formula & symmetry & case & method & remark & result & lab value \\
\hline
MgHgTe2 & P-4m2 & +1% biaxial strain in the (001) plane & BLYP & - & ΔE vs. the undeformed cell 0.703 meV atom⁻¹; mean in-plane normal stress in the tension-positive convention 0.342 GPa & - \\
Ca2 Ga1 Pd1 & R3m, rhombohedral & - & r2SCAN+rVV10 & - & n(Pd 4d) per atom summed over filled states 9.5; centroid of the occupied Pd 4d PDOS (E$_{F}$ = 0) -3.32 eV; n(Ga 4s) per atom summed over filled states 1.5; centroid of the occupied Ga 4s PDOS (E$_{F}$ = 0) -6.31 eV; n(Ga 4p) per atom summed over filled states 2.9; centroid of the occupied Ga 4p PDOS (E$_{F}$ = 0) -2.06 eV & - \\
S2 Tb2 Te1 & Pnma, orthorhombic & (013) surface & DFT-r2SCAN & - & surface energy 0.5 J m⁻² & - \\
Ni3Ti-type HfPd$_{3}$ & - & - & DFT-r2SCAN & - & heat of formation -0.9 eV/atom & formation enthalpy -354 kJ/mol \\
Ba1 C2 Cs1 O6 & C2/c, monoclinic & - & DFT-r2SCAN & - & unsigned quadrupole coupling constant (QCC) of Ba 7.67 MHz; highest-frequency Ba NQR line 3.84 MHz; main component V$_{zz}$ of the EFG tensor at C 2.98 ×10²¹ V/m²; C quadrupolar asymmetry parameter η$_{Q}$ 0.09 & - \\
a-Al$_{0.8}$Er$_{0.2}$O$_{1.5}$/4H-SiC interface & - & - & dielectric-dependent PBE0 & a learned potential made the glass; 4f levels left out & calculated energy gap of the insulator 6.825 eV & - \\
Ge2 Pt1 Rh1 & P2$_{1}$/m, monoclinic & - & DFT-r2SCAN & - & unscreened Drude plasma energy 3.90 eV; minimum Drude plasma frequency over polarization directions 2.71 eV; energy of the lowest plasmon mode 19.33 eV; total solar absorptance of an opaque surface 50 %; T$_{vis}$ of a 10 nm film 21 %; width of the photon-energy range with hyperbolic dispersion 0.12 eV & - \\
CrF5 & P212121 & - & r2SCAN+U+rVV10 & - & electron effective mass m$_{e}$* along the b direction 32 m₀ & - \\
Cs6 O1 Po2 & P-3m1, trigonal & - & DFT-r2SCAN & without LO-TO splitting & highest-frequency Γ mode without LO–TO splitting 213 cm-1 & - \\
MgNiSn2 & Cmcm & - & DFT-r2SCAN & - & G 20.2 GPa; E 55.7 GPa; Poisson's ratio 0.38; crystallographic density D$_{x}$ 6.74 g cm⁻³; bulk modulus (K) 77.4 GPa; universal anisotropy 2.6 & - \\
Ba2 O6 Rh1 Ta1 & P6$_{3}$/mmc, hexagonal & - & r2SCAN shifted to the HSE06 gap & - & long-wavelength index of refraction 2.21; high-frequency dielectric constant 4.89; refractive index n (λ = 589 nm) 2.28; long-wavelength Δn 0.052; birefringence at 589 nm 0.064; reciprocal dispersive power 24 & - \\
antifluorite Li2Te & Fm-3m & - & LC-ωPBE & - & calculated lowest direct bandgap 8.641 eV & - \\